Values from experiment

Experiments find that Ce2Te7Cl2O17 (P2/c, Z = 2, 100 K, diffraction) has a cell volume of 962.3 Å³.

Experiments find that CeCrGe3 (P63/mmc, Z = 2, single crystal, 295 K, single-crystal X-ray diffraction) has a cell volume of 187.4 Å³.

Experiments find that H9C5NO4 (Ibam, 152 atoms per cell, 295 K, diffraction) has a cell volume of 1435 Å³.

Experiment gives LiZnSb (GaGeLi type, P63mc, 6 atoms per cell, diffractometer) a cell volume of 121.7 Å³.

Experiments find that BaPb3 (hR36, R-3m, hexagonal axes, Z = 9) has a cell volume of 1188 Å³.

Experiments find that BaMoO4 (tetragonal, I41/a, 24 atoms per cell, ball-milled 5 h at 500 rpm, 24 nm crystallites, powder XRD) has a cell volume of 397.4 Å³.

Experiment gives W5Si3 (body-centered tetragonal, I4/mcm, Z = 4, X-ray diffraction) a cell volume of 458.1 Å³.

Experiments find that MgVO3 (Cmmm, Z = 4, diffraction) has a cell volume of 277.7 Å³.

Experiment gives FeH12C4NCl4 (Pbcm, Z = 4, 250 K, diffraction) a cell volume of 1179 Å³.

Experiment gives Cs2Mo6Te6 (Tl2Mo6Se6 type, P63/m, Z = 1, single crystal, X-ray diffraction) a cell volume of 405.4 Å³.

Experiment gives Ca3SiO5 (R, R3m, hexagonal axes, 81 atoms per cell, single crystal, stabilised with Sr) a cell volume of 1077 Å³.

Experiments find that SmCd (Pm-3m, 2 atoms per cell, diffraction) has a cell volume of 54.87 Å³.